iron nickel sulfide FeNi3S4 in P-43m
functional: DFT-LDA
net moment: 0.00 μB per atom

L12 GaFe3 in Pm-3m
functional: optB86b-vdW
volume: 11.9 Å³ per atom
expt.: volume = 12.67 Å³/atom (diffraction)

KInBr3 in P-3
functional: r2SCAN+rVV10
mean phonon frequency (K): 97 cm-1
mean phonon frequency (In): 118 cm-1
mean phonon frequency (Br): 92 cm-1

calcium zinc phosphide CaZnP in C2/m, +3% axial strain along [010] at fixed cross-section
functional: GW (G0W0 from r2SCAN)
computed smallest direct gap: 1.471 eV

ZrHfGeO6 in P3m1
functional: r2SCAN+rVV10
hole mass (harmonic mean over directions): 1.038 m_e

sodium lead nickel oxide Na2PbNiO4 in C2/m
functional: r2SCAN+U
energy of formation: -1.46 eV per atom

Au4SiSb in P-1
functional: r2SCAN meta-GGA
mean Bader basin volume (Au): 21.6 Å³
mean Bader basin volume (Si): 11.7 Å³
mean Bader basin volume (Sb): 24.1 Å³

Zn(C2NF3)2(AsF6)2 in P21/c
functional: r2SCAN+rVV10
elastic constant (C11): 37.3 GPa
elastic constant (C12): 11.2 GPa
elastic constant (C13): 12.7 GPa
elastic constant (C22): 16.7 GPa
elastic constant (C23): 16.6 GPa
elastic constant (C33): 26.9 GPa

C6H16Br4CuN2 in P-1
functional: r2SCAN+rVV10 shifted to the HSE06 gap
computed onset above band gap: 0.00 eV
onset of direct absorption at 10 per μm: 3.10 eV
direct absorption at 589 nm: 0.00 per μm
efficiency of an ideal solar cell 0.5 μm thick by direct absorption: 15.7 %

MnU2N3 in Immm
functional: r2SCAN meta-GGA
plasma frequency: 2.60 eV
rms Fermi velocity: 2.52 ×10⁵ m/s
resistivity times mean free path: 21.1 ×10⁻¹⁶ Ω m²
lowest plasma frequency: 1.65 eV
highest plasma frequency: 3.35 eV
resistivity times mean free path along best axis: 15.3 ×10⁻¹⁶ Ω m²

C4H5GdN2O7S in P21/c
functional: r2SCAN+rVV10
exfoliation energy: 53.4 meV/Å²
exfoliation energy: 52 meV/atom
exfoliation energy without relaxing the layer: 67.2 meV/Å²
layer ionisation energy: 4.61 eV

Sr-Au-Bi compound Sr2Au3Bi in Fmmm, neutral Au-site vacancy (site 2 of 2), 36-atom supercell
functional: HSE12s
density of states within about 0.4 eV of the Fermi level: 0.241 states/eV per atom

scandium zirconium selenide ScZr4Se8 in R-3m, neutral Zr-on-Se antisite defect (4-fold site), relative to the pure elements, supercell of 26 atoms
functional: HSE06 hybrid DFT
remark: doubtful: it includes the strain energy of another functional's geometry
defect formation energy: 3.84 eV

CdAu2GeSe2Te2 in C2
functional: r2SCAN meta-GGA
computed smallest direct gap: 0.553 eV

MgZnSe2 in P-6m2, +3% uniaxial strain along [0001]
functional: DFT (PBEsol)
remark: without LO-TO splitting
top optical phonon: 332 cm⁻¹

LiAlSiO4 in I-4
functional: PET-MAD-S 1.6 (machine-learned potential)
lowest optical phonon at the zone centre (negative if imaginary): 235.1 cm⁻¹
mean lattice thermal conductivity at 300 K: 11.33 W/(m K)
lattice thermal conductivity across the c axis at 300 K: 10.83 W/(m K)
lattice thermal conductivity along the c axis at 300 K: 12.35 W/(m K)
mean lattice thermal conductivity at 300 K with a single isotope of each element: 11.44 W/(m K)